{"formula": "BiNbO4", "sg": "I4_1/a", "xc": "GGA-PBEsol", "atomic volume [A^3/atom]": 13.2, "measured": "BiNbO4 (P-1): volume 13.55 Å³/atom (diffraction)"}
{"formula": "SrMnCl4", "sg": "I41/a", "xc": "r²SCAN+U+rVV10", "atomic volume [A^3/atom]": 25.9}